Q: What does HSE06+D3 give for sinoite (disilicon dinitride oxide)?
A: The aggregate shear modulus is 101 GPa, the Young's modulus (isotropic average) is 237 GPa, the isotropic Poisson ratio ν is 0.177, the elastic stiffness constant C11 is 307 GPa, the elastic stiffness constant C12 is 62.9 GPa and the elastic stiffness constant C13 is 42.2 GPa.
In the lab, Si2ON2 (Cmc21) shows a shear modulus of 90.6 GPa (polycrystal, 100% dense, ultrasonic pulse-echo overlap and resonance), a Young's modulus of 220 GPa (ceramic, hot-pressed) and a Poisson's ratio of 0.2 (ceramic, extrapolated to zero porosity, MgO additive, ultrasonic phase comparison).

Task: estimate the DFT (r2SCAN) result for orthorhombic SrAg2In5 (space group Immm).
Answer: B0 52 GPa

Task: estimate the r2SCAN+rVV10 result for RbKRhCl6 (space group P312).
Answer: formation energy from the elements -1.4 eV per atom

Task: estimate the r2SCAN+U result for tetragonal CdNi2F6 (space group P42/mnm).
Answer: largest sphere-integrated spin magnetic moment 1.75 μ_B and energy of the most stable non-altermagnetic spin configuration with respect to the most stable altermagnetic one -3.1 meV per magnetic atom

Q: What does r2SCAN+SOC give for monoclinic Hf4Cr2In5 (space group P2/m)?
A: The magnetocrystalline anisotropy constant is 0.38 MJ/m³, the magnetic anisotropy energy (MAE) is 0.27 meV per magnetic atom, the magnetic anisotropy field HK is 3.8 T, the dimensionless magnetic hardness (κ) is 2.77, the theoretical (BH)_max is 12 kJ/m³ and the spin magnetization is 0.25 T.

Q: What does rMS-RPBEl give for C15 TaV2 (space group Fd-3m)?
A: The cell volume per atom is 15 A^3/atom.
Experimentally, TaV2 (Fd-3m) has a volume of 15.29 Å³/atom (diffraction).

Q: What does DFT (r2SCAN) give for ScAu3Al (space group C2/m)?
A: The Re(ε) at 633 nm is -1.8 and the Im(ε) at 633 nm is 24.

Q: What does PBEsol+DMFT at 600 K give for hexagonal GaTi3N2 (space group P63/mmc)?
A: The magnetic-ion character at the poorer band edge in DMFT, set to 0 if gapless or if a wide band determines the gap is 0.00 %.

Q: What does DFT (r2SCAN) give for the (10-10) surface of LaAg3In2 (space group P63/mmc) (8.3 Å film) (remark: doubtful)?
A: The near-Fermi-level density of states (DOS, window half-width ≈ 0.2 eV) is 0.478 states/eV per atom.

Q: What does DFT (r2SCAN) give for NbW2Fe9 (space group R-3m)?
A: The cell volume per atom is 13 A^3/atom.

Task: estimate the r2SCAN+rVV10 result for orthorhombic Cs2TlSb (space group Imm2).
Answer: hull distance 0.0 meV per atom, cohesive energy per atom 2.17 eV per atom, crystallographic density Dx 5.60 g/cm³ and ΔEf with SOC -0.512 eV per atom

Task: estimate the r2SCAN with HSE06 band edges result for a Te atom occupying an As lattice site (Te(As)) in monoclinic AuGeAs (space group C2) (Δμ at the growth limit of lowest defect ΔHf).
Answer: formation energy ΔEf with the Fermi level at the center of the bandgap 0.46 eV

Task: estimate the r2SCAN+rVV10 result for Hg3SiSe2F6 (space group P-3m1).
Answer: hull distance 84 meV per atom, cohesive energy per atom 3.47 eV per atom, crystallographic density Dx 7.10 g/cm³ and ΔEf with SOC -1.991 eV per atom

Q: What does hybrid DFT (HSE06) give for trigonal silver aluminum selenide (AgAlSe2) (space group P3m1) (ε_[1-100] = +0.5%, uniaxial)?
A: The calculated VBM–CBM gap is 1.9 eV.
Experiment gives unstrained AgAlSe2 (I-42d) a band gap of 2.55 eV.

Q: What does DFT (r2SCAN) give for hexagonal SrLa2In6 (space group P6/mmm)?
A: The unscreened plasma frequency is 3.97 eV, the rms electron group velocity at EF is 5.72 ×10⁵ m/s, the ρ0λ product is 18.8 ×10⁻¹⁶ Ω m², the min. plasma freq. is 3.63 eV, the max. plasma freq. is 4.57 eV and the electrical resistivity times electron mean free path (ρ·λ) for transport along the best axis is 13.7 ×10⁻¹⁶ Ω m².

Task: estimate the r2SCAN+rVV10 result for monoclinic SrPt2SnBi (space group P21/m).
Answer: minimum Pt–Sn interatomic distance 2.61 Å, minimum Pt–Bi interatomic distance 2.80 Å and minimum Sr–Pt interatomic distance 3.12 Å